Measured properties

FeGa2O4 (cubic spinel, Fd-3m, Z = 8) by measurement -> conventional cell volume 584.9 Å³, or 10.44 Å³ per atom
Co2TiSi (L2_1 Heusler, Fm-3m, Z = 4, 300 K) by measurement -> conventional cell volume 188.4 Å³, or 11.78 Å³ per atom
TbGa2Co3 (P6/mmm, 18 atoms per cell, diffraction) by measurement -> conventional cell volume 273.3 Å³, or 15.18 Å³ per atom
BaSnP2O8 (C2/m, Z = 2, 293 K, diffraction) by measurement -> conventional cell volume 339 Å³, or 14.13 Å³ per atom
AgCu3Cr4O12 (Im-3, Z = 2, 295 K, synchrotron powder XRD) by measurement -> conventional cell volume 376.9 Å³, or 9.42 Å³ per atom
Nd2O3 (trigonal A-type, P-3m1, 5 atoms per cell, ceramic, 2 K, neutron powder diffraction) by measurement -> conventional cell volume 76.22 Å³, or 15.24 Å³ per atom
Mo2CoB2 (Immm, 10 atoms per cell, powder XRD) by measurement -> conventional cell volume 102.5 Å³, or 10.25 Å³ per atom
PdS (tetragonal, P42/m, 16 atoms per cell) by measurement -> conventional cell volume 274.9 Å³, or 17.18 Å³ per atom
SmGaCo (Pnma, 12 atoms per cell, diffraction) by measurement -> conventional cell volume 223.8 Å³, or 18.65 Å³ per atom
LuZn (CsCl type, Pm-3m, Z = 1, 298 K) by measurement -> conventional cell volume 42.55 Å³, or 21.27 Å³ per atom
LuPt3 (Pm-3m, 4 atoms per cell, diffraction) by measurement -> conventional cell volume 65.3 Å³, or 16.33 Å³ per atom
U2Ta6O19 (P63/mcm, Z = 2, diffraction) by measurement -> conventional cell volume 675.3 Å³, or 12.51 Å³ per atom
Lu2Si2O7 (P43212, 44 atoms per cell, 293 K, diffraction) by measurement -> conventional cell volume 514.8 Å³, or 11.70 Å³ per atom
EuH4C6N2O7 (C2/c, Z = 8, 293 K, diffraction) by measurement -> conventional cell volume 1863 Å³, or 11.65 Å³ per atom
PrRh2B2C (I4/mmm, Z = 2, polycrystal, powder X-ray diffraction) by measurement -> conventional cell volume 152.4 Å³, or 12.70 Å³ per atom
ZrS2 (C6, P-3m1, 3 atoms per cell) by measurement -> conventional cell volume 67.71 Å³, or 22.57 Å³ per atom
C9H9NO3 (P-1, Z = 2, 90 K, diffraction) by measurement -> conventional cell volume 425.5 Å³, or 9.67 Å³ per atom
Cs2GeO3 (P21/c, Z = 12, diffraction) by measurement -> conventional cell volume 1620 Å³, or 22.51 Å³ per atom
NaC6Br4O2 (P21/c, Z = 2, 100 K, diffraction) by measurement -> conventional cell volume 462 Å³, or 17.77 Å³ per atom
CsMnInTe3 (C2/c, 96 atoms per cell, 293 K, diffraction) by measurement -> conventional cell volume 3707 Å³, or 38.62 Å³ per atom
Ti5Sb2Rh (I4/mcm, 32 atoms per cell, diffraction) by measurement -> conventional cell volume 584.3 Å³, or 18.26 Å³ per atom
P2Pt (Pa-3, Z = 4, diffraction) by measurement -> conventional cell volume 184.8 Å³, or 15.40 Å³ per atom
HoAl2 (Cu2Mg type, Fd-3m, Z = 8) by measurement -> conventional cell volume 476.9 Å³, or 19.87 Å³ per atom
BN (r-BN, R3m, hexagonal axes, 6 atoms per cell, 298 K, X-ray structural analysis) by measurement -> conventional cell volume 54.3 Å³, or 9.05 Å³ per atom